InYTe2 in R3m by r2SCAN => cell volume per atom 34.5 Å³ per atom
rock-salt LaS in Fm-3m by PBE+D3 => cell volume per atom 24.6 Å³ per atom; vs observed: volume = 25.08 Å³/atom (diffraction)
TiCrRh6 in P4/mmm by r2SCAN => cell volume per atom 13.8 Å³ per atom
LaY2Ni6 in P6/mmm by r2SCAN => cell volume per atom 17.7 Å³ per atom
Ba2LaReO6 in Fm-3m by r2SCAN => cell volume per atom 16.0 Å³ per atom
Cu3In2Sb in P4/mmm by PET-OMAD-S (machine-learned potential) (remark: doubtful: it relaxed to a cell whose proportions differ from the given one's by over 8%) => cell volume per atom 17.3 Å³ per atom
Sr4CaFe5O15 in P4/m by r²SCAN+U => cell volume per atom 11.3 Å³ per atom
BiTaO4 in Pnna by r2SCAN => cell volume per atom 13.9 Å³ per atom; vs observed: volume = 13.72 Å³/atom (diffraction)
KInSe in Cmcm by PET-OMat-S (machine-learned potential) => cell volume per atom 30.3 Å³ per atom
Ti2Ni21B6 in Fm-3m by r2SCAN => cell volume per atom 9.7 Å³ per atom
Ga5P2Sb3 in I-4m2 by r2SCAN => cell volume per atom 25.2 Å³ per atom
K2Ca2BiSb in P4mm by r²SCAN+rVV10 => cell volume per atom 39.2 Å³ per atom
MoIr5 in Cmmm, at 16 GPa by r2SCAN => cell volume per atom 13.8 Å³ per atom
LaxY1−xNbO4 (x = 0.9) in C2/c, random alloy by r2SCAN => cell volume per atom 13.8 Å³ per atom
BaNiS2 in Cmcm by r2SCAN => cell volume per atom 24.0 Å³ per atom; vs observed: BaNiS2 (P4/nmm): volume = 21.82 Å³/atom (diffraction)
zircon-type HoPO4 by vdW-DF3-opt2 => cell volume per atom 11.8 Å³ per atom; vs observed: volume = 11.86 Å³/atom (diffraction)
Ca3InAl in Cmcm by r2SCAN => cell volume per atom 30.1 Å³ per atom
Na2AsPS4 in P1, +2% uniaxial strain along [001] by optB86b-vdW => cell volume per atom 22.7 Å³ per atom
MgAl2Nb6C3 in Cc by r2SCAN => cell volume per atom 14.9 Å³ per atom
Sr2Mn3(HPO4)2(PO4)2 in P2_1/c by r²SCAN+U => cell volume per atom 12.1 Å³ per atom; vs observed: volume = 12.03 Å³/atom (296 K, diffraction)
ScCuS2 in P3m1 by PBEsol => cell volume per atom 17.5 Å³ per atom; vs observed: volume = 18.40 Å³/atom (diffraction)
MoRe2As7 in I4/mmm by r²SCAN+rVV10 => cell volume per atom 16.9 Å³ per atom
Na2Ti2Sb2O in I4/mmm by LAK => cell volume per atom 20.9 Å³ per atom; vs observed: volume = 20.40 Å³/atom (diffraction)
Cu10Al3 in P6_3/m by r2SCAN => cell volume per atom 12.0 Å³ per atom
In4Co in I4/mmm by SevenNet-l3i5 (machine-learned potential) => cell volume per atom 22.8 Å³ per atom
LaYCN2O2 in P3m1, at 10 GPa by r2SCAN => cell volume per atom 14.2 Å³ per atom
Mn6Fe3Co2Ni in Cm by PBEsol => cell volume per atom 10.1 Å³ per atom
Zr8Sn2C3N3 in P-3m1 by r2SCAN => cell volume per atom 15.1 Å³ per atom
SnSi5N8 in Pm by PET-MAD-S 1.6 (machine-learned potential) => cell volume per atom 11.3 Å³ per atom
In4N3P in Cm, +2.4% biaxial strain in the (001) plane by N12 => cell volume per atom 18.0 Å³ per atom
SrCrRuP2 in I-4m2 by r2SCAN => cell volume per atom 18.5 Å³ per atom
Ti3Al5 in Pmmm by r2SCAN => cell volume per atom 15.8 Å³ per atom